Calculated properties

r2SCAN predicts that RhAl in P4mm has a density of 7.907 g/cc, a mean nearest-neighbour distance of 2.502 Å, a unit-cell parameter a of 3.035 Å, a length of lattice vector c of 11.85 Å and a mean bond length between the Rh site and its 12 nearest neighbours of 2.751 Å. Experimentally, RhAl (Pm-3m) has a density of 8.1 g/cm³ (X-ray).

r²SCAN+U gives MnCu<sub>2</sub>AsO<sub>6</sub> in P1, triclinic an energy above the ground-state hull of 99 meV per atom and a density of 5.80 g/cc.

r2SCAN predicts that TaSn<sub>3</sub>Nd<sub>3</sub>PbO<sub>14</sub> in C2/c, monoclinic has a density of 7.72 g/cc and a formation energy with respect to competing phases of 15 meV per atom.

r²SCANh predicts that antifluorite dirubidium oxide has an average volume per atom of 25.4 Å³ per atom. In the lab, Rb2O (Fm-3m) shows a volume of 25.52 Å³/atom (diffraction).

HSE06 predicts that C<sub>4</sub>H<sub>6</sub>BCrF<sub>5</sub>N<sub>2</sub> in C2/c, monoclinic has a computed E<sub>g</sub> of 4.33 eV.

r2SCAN predicts that AcKO<sub>2</sub> in R-3m, rhombohedral has an n-type DOS effective mass of 0.40 mₑ, an electron effective density of states (Nc) at 300 K of 6.3e+18 cm^-3, a CB1–CB2 separation of 2.55 eV, a m<sub>h</sub>* of 2.1 mₑ, a density of states effective mass of holes of 5.8 mₑ and a valence-band effective DOS at 300 K of 3.5e+20 cm^-3.

r2SCAN predicts that Nb<sub>2</sub>TaB<sub>2</sub> in P4/mbm, tetragonal has a compression modulus of 255 GPa.

HSE06 predicts that Sr<sub>2</sub>Sb<sub>2</sub>O<sub>4</sub>BrCl in Pm, monoclinic (superlattice with a 1 + 1 repeat) has a hole conductivity effective mass (directional harmonic mean) of 1.173 mₑ.

MACE-MPA-0 (machine-learned potential) predicts that MgCd2SbClI2 in Pm has a lowest zone-centre optic mode frequency (negative when imaginary) of 28.02 cm⁻¹.

MACE-MPA-0 (machine-learned potential) predicts that V<sub>3</sub>TaTi<sub>2</sub>C<sub>4</sub> in P-3m1, trigonal has a lowest zone-centre optic mode frequency (negative when imaginary) of -75.93 cm⁻¹.

r2SCAN gives HfMg<sub>2</sub>O<sub>4</sub> in C2/m, monoclinic a mean Mg Bader volume of 4.9 Å3, a mean Hf Bader volume of 10.3 Å3 and a mean O Bader volume of 17.3 Å3.

PET-MAD-S 1.6 (machine-learned potential) gives TiZrV<sub>2</sub>N<sub>4</sub> in Cmmm, orthorhombic (remark: not the ground state) a ΔH<sub>f</sub> of -1.51 eV per atom.

r2SCAN predicts that Zn<sub>2</sub>Ag<sub>4</sub>La in I4/mmm, tetragonal has a density of 8.737 g/cc, a mean nearest-neighbour distance of 2.775 Å, a unit-cell parameter a of 7.051 Å, a length of lattice vector c of 5.361 Å and a mean bond length between the Zn site and its 10 nearest neighbours of 2.842 Å.

r2SCAN predicts that RhPdCu in P4/nmm has a distance between the nearest palladium and copper atoms of 2.62 Å and a distance between the nearest rhodium and copper atoms of 2.62 Å.

r2SCAN gives RuMo<sub>2</sub>Nb<sub>3</sub> in P4/mmm, tetragonal a width of the hyperbolic region of 0.00 eV and an avg. Im ε<sub>inter</sub> for λ from 800 to 2500 nm of 48.

r2SCAN predicts that CuVTa<sub>2</sub> in P4<sub>2</sub>/mmc, tetragonal has a density of 12.72 g/cc, a mean nearest-neighbour distance of 2.558 Å, a unit-cell parameter a of 5.034 Å, a length of lattice vector c of 4.909 Å and a Ta–neighbour distance averaged over the 14 closest atoms of 2.899 Å.

r2SCAN predicts that Sn<sub>5</sub>La<sub>2</sub>Ge in I4mm, tetragonal has a CIELAB lightness of 85, an a* (CIELAB colour) of 0.00, a b* (CIELAB color) of 1 and a metric chroma C*<sub>ab</sub> of 1.

r²SCAN+rVV10 shifted to the HSE06 gap predicts that KHSO<sub>5</sub>·H<sub>2</sub>O in C2/c, monoclinic has a long-wavelength limit of the optical refractive index n<sub>∞</sub> of 1.52, an ion-clamped dielectric constant of 2.31, a 589 nm refractive index of 1.53, a long-wavelength birefringence of 0.061, a double refraction for 589 nm light of 0.063 and an Abbe number of 84.

rMS-RPBEl predicts that SnTi<sub>2</sub> in P6<sub>3</sub>/mmc, hexagonal has an electronic density of states near the Fermi level (within about 0.2 eV) of 0.537 states/eV per atom.

r2SCAN gives AlEuF<sub>5</sub> in Immm, orthorhombic an on-site magnetic moment m_Eu of 6.74 Bohr magnetons.

MS0 predicts that a neutral vacant Fe site (Va<sub>Fe</sub>) (site 3 of 3) in IrFe<sub>7</sub> in I4/mmm, tetragonal (32-atom supercell, Ir-rich conditions) (remark: doubtful: it includes the strain energy of another functional's geometry) has a formation enthalpy of 2.20 eV.

PBEsol gives SnSiGe2 in P3m1 an average volume per atom of 24.8 Å³ per atom.

HSE06 + spin-orbit coupling predicts that Ba<sub>2</sub>LiSi<sub>3</sub> in Fddd, orthorhombic has an undoped electrical conductivity over relaxation time at 300 K of 0.0055 ×10¹⁸ per Ω m s, an undoped electrical conductivity over relaxation time at 600 K of 0.37 ×10¹⁸ per Ω m s and an undoped electrical conductivity over relaxation time at 900 K of 1.7 ×10¹⁸ per Ω m s.

r2SCAN gives kesterite Cu2ZnSnSe4 in I-4 (-2% biaxial strain in the (001) plane) (remark: doubtful: the gap is so narrow that the bands may be crossed or inverted) a computed E<sub>g</sub> of 0.09 eV. Experiment gives unstrained Cu2ZnSnSe4 (kesterite, I-4) a band gap of 1.05 eV (direct, at zone centre, diffuse reflectance and transmission).